Computed values

Electron carriers in In3LaTe6Y2 (C2/m) was studied in HSE06 with spin–orbit coupling, where its thermopower S with 1e+18 carriers/cm³ at 600 K equals 28 μV K⁻¹, its thermopower S with 1e+19 carriers/cm³ at 600 K equals -354 μV K⁻¹, its thermopower S with 1e+20 carriers/cm³ at 600 K equals -260 μV K⁻¹ and its thermopower S with 1e+21 carriers/cm³ at 600 K equals -91 μV K⁻¹.

Within N12-SX, Cu3Nb (P4/mmm) is found to have a calculated energy gap of 0.00 eV.

Within r²SCAN+rVV10 with HSE06 band edges, a Rh (001)/ZnAl2O4 (001) stack is found to have an electron Schottky barrier of 3.02 eV.

CuGa3Ni12 (P4/mmm) was studied in r2SCAN meta-GGA, where its D(EF) equals 0.64 per eV per atom.

Within r²SCAN with spin–orbit coupling, electron carriers in STe (P1) (remark: The undoped crystal's own electrons and holes change the coefficient by 10 μV/K or more up to 10¹⁸ per cm³ at 900 K, and the second set's often at heavier doping and lower temperature too. Those values hang on the gap, and on giving electrons and holes the same relaxation time. r2SCAN usually makes a gap too narrow. HSE06 gives these bands a gap of 1.33 eV) is found to have a thermopower S with 1e+18 carriers/cm³ at 900 K of -330 μV K⁻¹, a thermopower S with 1e+19 carriers/cm³ at 900 K of -434 μV K⁻¹, a thermopower S with 1e+20 carriers/cm³ at 900 K of -256 μV K⁻¹ and a thermopower S with 1e+21 carriers/cm³ at 900 K of -136 μV K⁻¹.

Within r2SCAN meta-GGA, CsO6Se2Y (Pa-3) is found to have an EFG tensor eigenvalue Vzz for Se of -35.1 ×10²¹ V/m², a Se quadrupolar asymmetry parameter ηQ of 0.00, an EFG tensor eigenvalue Vzz for O of 13.3 ×10²¹ V/m², an O quadrupolar asymmetry parameter ηQ of 0.08, an abs(CQ) for O of 8.26 MHz and a highest zero-field quadrupole resonance frequency of the O nuclei of 2.47 MHz.

Within r²SCAN+U, Ba5Mn4O21Y8 (I4/m) is found to have a G of 60.6 GPa, an elastic modulus (E) of 156 GPa, a Poisson's ratio σ of 0.29, a ρ_calc of 5.86 g/cm^3, a hydrostatic bulk modulus of 123 GPa and a universal anisotropy index A^U of 0.42.

Within r2SCAN meta-GGA, As12O20Ti (I23) is found to have a formation enthalpy of -1.26 eV atom⁻¹.

Sb2Se5 (Fdd2) was studied in r²SCAN+rVV10, where its G equals 11 GPa and its elastic modulus (E) equals 27 GPa.

Within DFT (PBEsol), Cd2MgO5Sn2 (Cm) is found to have a harmonic mean of the directional hole effective masses of 1.339 m_0.

Within r2SCAN meta-GGA, BaNiOsO6 (P312) is found to have a ρ_calc of 6.11 g/cm^3, an energy relative to competing phases of 26 meV per atom, a cohesive energy per atom of 5.13 eV atom⁻¹ and a total density of states (TDOS) at EF of 0.03 per eV per atom.

Within r2SCAN meta-GGA, Mg5CuAg4 (P4/mmm) is found to have a reflectance at 450 nm of 82 %, a reflectance at 550 nm of 79 %, a reflectance at 633 nm of 68 % and a reflectance at 650 nm of 67 %.

Within r2SCAN meta-GGA, YRhSbO (P4/nmm) is found to have a second-order elastic constant C11 of 157 GPa, a second-order elastic constant C12 of 91.2 GPa, a second-order elastic constant C13 of 74.7 GPa, a second-order elastic constant C33 of 96.0 GPa, a second-order elastic constant C44 of 34.4 GPa and a second-order elastic constant C66 of 75.0 GPa.

CsGe4Li12Na3O16 (I4/m) was studied in r2SCAN meta-GGA, where its percent change in lattice parameter a per 1% change in volume equals 0.36 and its percentage lattice strain Δc/c at 1% volume dilatation equals 0.28.

AlPt2 (Pnma) was studied in optPBE-vdW, where its density of electronic states g(E) within roughly 0.4 eV on either side of the Fermi level equals 0.364 states/eV per atom.

Within r²SCAN+rVV10, R-3c Al2O3 (01-12) on top of Cmc2_1 Si2N2O (110) is found to have a work per unit area to separate the interface into two free surfaces of 3.16 J m-2, a shortest film–substrate distance of 1.68 angstrom and an interface dipole potential of -0.824 eV.

Within r²SCAN+rVV10, Fm-3m Al (110) on top of P4_2/nmc Nb4O5 (100) is found to have a work per unit area to separate the interface into two free surfaces of 2.81 J m-2, a shortest film–substrate distance of 1.79 angstrom and a contact potential difference V_CPD of -0.251 eV.

N2O11Zr7 (P1) was studied in r2SCAN meta-GGA (remark: signs depend on the cell's orientation), where its linear EO (Pockels) coefficient r31 equals -0.26 pm/V, its linear EO (Pockels) coefficient r43 equals 0.22 pm/V, its linear EO (Pockels) coefficient r61 equals 0.22 pm/V, its linear EO (Pockels) coefficient r62 equals 0.16 pm/V, its linear EO (Pockels) coefficient r22 equals -0.14 pm/V and its linear EO (Pockels) coefficient r32 equals -0.01 pm/V.

OTl (I4/mmm) was studied in PBEsol+D3, where its formation enthalpy equals -0.72 eV atom⁻¹.

CaK8Te6 (I-42m) was studied in r²SCAN+rVV10, where its Re(ε) at 633 nm equals 3.3 and its ε2 at 633 nm equals 0.08.

The complex formed by a Hf dopant on a Ga site and the O self-interstitial in monoclinic Ga2O3 was studied in HSE06 hybrid DFT, where its binding energy Eb (isolated defects minus complex) for Fermi level at the host's own trapped hole's level equals -0.18 eV, its binding energy Eb (isolated defects minus complex) for Fermi level in the middle of the gap equals 0.39 eV, its binding energy Eb (isolated defects minus complex) for Fermi level at the conduction band minimum equals 2.10 eV and its binding energy Eb (isolated defects minus complex) for neutral defects equals 1.96 eV.

Within r²SCAN+rVV10 and r²SCAN, Nb3SBr7 (P3m1) (remark: signs depend on the cell's orientation) is found to have a piezoelectric coefficient d15 of 4.6 pC/N, a piezoelectric coefficient d22 of 1.7 pC/N, a piezoelectric coefficient d31 of -0.7 pC/N and a piezoelectric coefficient d33 of 6.3 pC/N.

Ta4Pd3S16 (C2/m) was studied in HSE06 hybrid DFT, where its calculated energy gap equals 0.00 eV.

Within HSE06 hybrid DFT, O3Tb2 (C2/m) (remark: 4f levels left out) is found to have a calculated energy gap of 5.49 eV. Measurements on O3Tb2 (Ia-3) find a band gap of 3.8 eV (optical edge).

AuRhY3 (P2_1/c) was studied in r2SCAN meta-GGA, where its EFG tensor eigenvalue Vzz for Rh equals 7.51 ×10²¹ V/m² and its Rh quadrupolar asymmetry parameter ηQ equals 0.68.

Within r2SCAN meta-GGA, GaLa2Y (Cmcm) is found to have a magnetic moment of 0.14 Bohr magnetons per atom.

B20 AlPt (P2_13) (+1.6% biaxial strain in the (111) plane, other dimensions held) was studied in HSE06 hybrid DFT, where its lowest zone-center optical phonon frequency (negative if imaginary) equals 85.18 cm^-1.

Within HSE06 with spin–orbit coupling, electrons in HgZnSe2 (P-4m2) is found to have a thermopower S with 1e+18 carriers/cm³ at 300 K of -176 μV K⁻¹ and a thermopower S with 1e+19 carriers/cm³ at 300 K of -55 μV K⁻¹.

CaLaRhGa (Amm2) was studied in r2SCAN meta-GGA, where its Rh–Ga nearest-neighbor distance equals 2.60 angstrom, its La–Rh nearest-neighbor distance equals 2.97 angstrom and its Ca–Ga nearest-neighbor distance equals 3.05 angstrom.

Within r²SCAN with HSE06 band edges, the Sn self-interstitial in AgO5PSn (C2/c) (remark: further charges may be stable) is found to have an emission FWHM at 300 K for hole capture in charge state 0 of 0.47 eV.

Within r²SCAN+rVV10, Fm-3m Co2FeAl (110) on top of P4_32_12 Cu2S (100) (remark: this method failed a lab check: work of separation) is found to have a work per unit area to separate the interface into two free surfaces of 2.08 J m-2.

The complex formed by a Si-on-Hf antisite defect and an Y dopant on a Hf site in HfO4Si (I4_1/amd) was studied in PBE0, where its (0/-1) acceptor level above the valence band equals 1.52 eV, its (-1/-2) double acceptor level above the valence band equals 5.63 eV and its (-2/-3) triple acceptor level above the valence band equals 6.25 eV.